Computed values

HSE06 hybrid DFT gives tetragonal Rb₂NbBr₄Cl₂ (I4/mmm) a sizes of the largest moments within atomic spheres (Nb) of 0.62 μB.
HSE06 hybrid DFT predicts that tetragonal Ni(VO)₂(PO₄)₂·4H₂O (I4/m) has a sizes of the largest moments within atomic spheres (Ni) of 1.73 μB and a sizes of the largest moments within atomic spheres (V) of 0.72 μB.
HSE06 hybrid DFT gives CuFe2O4 (P4122) a sizes of the largest moments within atomic spheres (Fe) of 3.95 μB and a sizes of the largest moments within atomic spheres (Cu) of 0.73 μB.
HSE06 hybrid DFT predicts that Ag3Cu2F7 (I4/mmm) has a sizes of the largest moments within atomic spheres (Cu) of 0.83 μB.
HSE06 hybrid DFT predicts that Sr2Co2O5 (Pm) has a sizes of the largest moments within atomic spheres (Co) of 3.03 μB and a sizes of the largest moments within atomic spheres (O) of 0.39 μB. Experimentally, SrCoO2.5 (Ima2) has an ordered moment of 3.12 μB (for Co, give or take 0.13, the larger of two, on the octahedral site, at 10 K, by neutron diffraction, on a powder).
HSE06 hybrid DFT gives triclinic Ta₂VF₁₂ (P-1) a sizes of the largest moments within atomic spheres (V) of 2.27 μB.
HSE06 hybrid DFT predicts that rhombohedral GaNb₄Te₈ (R3m) has a sizes of the largest moments within atomic spheres (Nb) of 0.65 μB.
HSE06 hybrid DFT gives orthorhombic Ce₂HfTiN₅ (Cmc2₁) a sizes of the largest moments within atomic spheres (Ce) of 0.85 μB.
HSE06 hybrid DFT predicts that orthorhombic MgFeF₄ (Cmmm) has a sizes of the largest moments within atomic spheres (Fe) of 3.48 μB.
HSE06 hybrid DFT gives CdNi(SO4)2 (P-3m1) a sizes of the largest moments within atomic spheres (Ni) of 1.77 μB.
HSE06 hybrid DFT gives monoclinic Na₃Sr₂WO₆ (C2/m) a sizes of the largest moments within atomic spheres (W) of 0.42 μB.
HSE06 hybrid DFT predicts that orthorhombic Y₃IrTe₂ (Immm) has a sizes of the largest moments within atomic spheres (Y) of 0.15 μB.
HSE06 hybrid DFT gives tetragonal MnGa₂O₄ (manganese gallate) (I-4) a sizes of the largest moments within atomic spheres (Mn) of 4.12 μB. Experiment gives MnGa2O4 (cubic, Fd-3m) an ordered moment of 3.6 μB (for Mn, 4.2 K).
HSE06 hybrid DFT predicts that rhombohedral Ra₄NiRe₂O₁₂ (R-3m) has a sizes of the largest moments within atomic spheres (Ni) of 1.76 μB.
HSE06 hybrid DFT predicts that Cr2TeO6 (P42/mnm) has a sizes of the largest moments within atomic spheres (Cr) of 2.43 μB. Experimentally, Cr2TeO6 (P42/mnm) has an ordered moment of 2.45 μB (for Cr, 4.2 K).
HSE06 hybrid DFT predicts that rhombohedral K₃Mn₂O₈ (R-3m) has a sizes of the largest moments within atomic spheres (Mn) of 0.51 μB.
HSE06 hybrid DFT predicts that orthorhombic MnVO₄ (Cmcm) has a sizes of the largest moments within atomic spheres (Mn) of 3.28 μB.
HSE06 hybrid DFT predicts that TaC10N2H10Cl4 (C2/m) has a sizes of the largest moments within atomic spheres (Ta) of 0.41 μB.
HSE06 hybrid DFT predicts that monoclinic NpSb₂O₆ (C2/m) has a sizes of the largest moments within atomic spheres (Np) of 0.83 μB.
HSE06 hybrid DFT gives hollandite KRu₄O₈ a sizes of the largest moments within atomic spheres (Ru) of 0.97 μB.
HSE06 hybrid DFT gives tetragonal Tl₄WF₆ (P4/mnc) a sizes of the largest moments within atomic spheres (W) of 1.46 μB.
HSE06 hybrid DFT gives trigonal BaCrAsO₆ (P312) a sizes of the largest moments within atomic spheres (Cr) of 1.00 μB.
HSE06 hybrid DFT predicts that NaCeMgCl6 (P-31c) has a sizes of the largest moments within atomic spheres (Ce) of 0.98 μB.
HSE06 hybrid DFT gives monoclinic Ca₂Cu(PO₄)₂ (C2/m) a sizes of the largest moments within atomic spheres (Cu) of 0.76 μB.
HSE06 hybrid DFT predicts that triclinic K₂Hg₂NiBr₈ (P-1) has a sizes of the largest moments within atomic spheres (Ni) of 1.66 μB.
HSE06 hybrid DFT predicts that orthorhombic NdYbS₃ (Cmcm) (remark: 4f moments left out) has a sizes of the largest moments within atomic spheres (Yb) of 0.97 μB.
HSE06 hybrid DFT gives NiMnO(BO3) (Pc) a sizes of the largest moments within atomic spheres (Mn) of 3.32 μB, a sizes of the largest moments within atomic spheres (Ni) of 1.71 μB and a sizes of the largest moments within atomic spheres (O) of 0.10 μB.
HSE06 hybrid DFT predicts that monoclinic CrTiO₄ (P2₁/c) has a sizes of the largest moments within atomic spheres (Cr) of 1.76 μB.
HSE06 hybrid DFT gives cubic KMg₄Mn₆O₁₅ (Im-3m) a sizes of the largest moments within atomic spheres (Mn) of 3.09 μB.
HSE06 hybrid DFT gives orthorhombic Cs₂NbF₆ (Cmcm) a sizes of the largest moments within atomic spheres (Nb) of 0.46 μB.
HSE06 hybrid DFT predicts that triclinic SrMgFe(PO₄)₂ (P-1) has a sizes of the largest moments within atomic spheres (Fe) of 3.40 μB.
HSE06 hybrid DFT gives La2ZnIrO6 (P21/c) a sizes of the largest moments within atomic spheres (Ir) of 0.51 μB. When La2ZnIrO6 (P21/c) is measured, the ordered moment is 0.87 μB (monoclinic double perovskite, for Ir, 1.8 K, neutron powder diffraction).